| compound | symmetry | system | method | remark | result | expt. |
|---|---|---|---|---|---|---|
| Ta3Mn2Fe | P4/mmm | - | r2SCAN meta-GGA | - | ρλ along the worst axis 16.3 ×10⁻¹⁶ Ω m²; current spin polarisation P -1 % | - |
| MgZn7Si4 | P-43m | - | r²SCAN+D4 | - | volume 16.8 Å³/atom | - |
| Ba2Mg6AgAl | R-3m | - | r2SCAN meta-GGA | - | Mg quadrupolar coupling constant C_Q (absolute value) 8.95 MHz; highest Mg NQR frequency 2.68 MHz; Ag-site V_zz -3.11 ×10²¹ V/m²; asymmetry parameter of the electric field gradient at Ag 0.00; Al-site V_zz -0.25 ×10²¹ V/m²; asymmetry parameter of the electric field gradient at Al 0.00 | - |
| NaSbTe2 | P1 | ordered P1 structure with 58% unlike-atom pairs | HSE06 hybrid DFT | - | mass density 5.096 g/cm^3; ⟨d_NN⟩ 2.923 Å; a-axis lattice constant 7.680 Å; b 7.990 Å; lattice parameter c 9.026 Å | NaSbTe2 (cubic, Fm-3m): density 5.24 g/cm³ (X-ray density, metastable, quenched) |
| CaPdGe | P21/c | - | r2SCAN meta-GGA | - | Debye characteristic temperature from elastic data 263.6 K | - |
| tin(IV) fluoride | I41/a | - | r2SCAN meta-GGA | - | stiffness coefficient c11 107 GPa; stiffness coefficient c12 23.6 GPa; stiffness coefficient c13 54.7 GPa; stiffness coefficient c33 181 GPa; stiffness coefficient c44 33.0 GPa; stiffness coefficient c66 10.8 GPa | - |
| Ga2B5N6P | R3m | C_N defect (site 1 of 6), doped with 4.17% carbon | HSE06 hybrid DFT | - | density of electronic states g(E) within roughly 0.4 eV on either side of the Fermi level 0.016 states/eV per atom | - |
| CaPtO3 | Cmcm | (130) surface | r2SCAN meta-GGA | - | surface ionization potential 4.27 eV | - |
| ScZr2Ru4Al | R-3m | - | r2SCAN meta-GGA | - | Zr quadrupolar coupling constant C_Q (absolute value) 2.12 MHz; highest Zr NQR frequency 0.635 MHz; Al-site V_zz -0.47 ×10²¹ V/m²; asymmetry parameter of the electric field gradient at Al 0.00; Al quadrupolar coupling constant C_Q (absolute value) 1.66 MHz; highest Al NQR frequency 0.499 MHz | - |
| Sr6Ga2Bi | Immm | - | r2SCAN meta-GGA | - | N(E_F) 0.48 per eV per atom | - |
| Ba4CaCu2O6(CO3) | Amm2 | - | r²SCAN shifted to the HSE06 gap | - | calculated E_onset − E_g 0.34 eV; photon energy at which the direct absorption coefficient reaches 10 μm⁻¹ 3.95 eV; coefficient of direct absorption for 589 nm light 0.00 per μm; ideal PCE at 0.5 μm absorber thickness (direct transitions only) 8.3 % | - |
| HfIrCu | Cmcm | - | DFT (PBEsol) | - | formation enthalpy -0.60 eV atom⁻¹ | - |
| VPdNi2Ge2 | P4mm | at p = 15 GPa | r2SCAN meta-GGA | without LO-TO splitting | maximum zone-center phonon frequency (no LO-TO splitting) 336 cm⁻¹ | - |
| BaZn2(SeO3)2Cl2 | R-3m | - | r²SCAN with spin–orbit coupling | - | spin-orbit-induced spin splitting in the valence band 0.00 meV; coefficient α of the SOC-induced valence-band spin splitting 0.00 eV Å; spin-splitting energy ΔE (CB) 0.00 meV; conduction-band spin-splitting coefficient α 0.00 eV Å | - |
| SrNiTiS3 | P21/m | - | r2SCAN meta-GGA | - | Sr-site V_zz 3.48 ×10²¹ V/m²; asymmetry parameter of the electric field gradient at Sr 0.95; Sr quadrupolar coupling constant C_Q (absolute value) 25.7 MHz; highest Sr NQR frequency 3.94 MHz; Ni-site V_zz 1.71 ×10²¹ V/m²; asymmetry parameter of the electric field gradient at Ni 0.77 | - |
| wolframite-type iron tungstate | - | - | HSE06+D3 | D3 may have made this false | a-axis lattice constant 4.704 Å; b 5.679 Å; lattice parameter c 4.926 Å; lattice angle β 89.64 ° | a = 4.725, b = 5.696, c = 4.95 Å (neutron powder diffraction, on the paper's own axes) |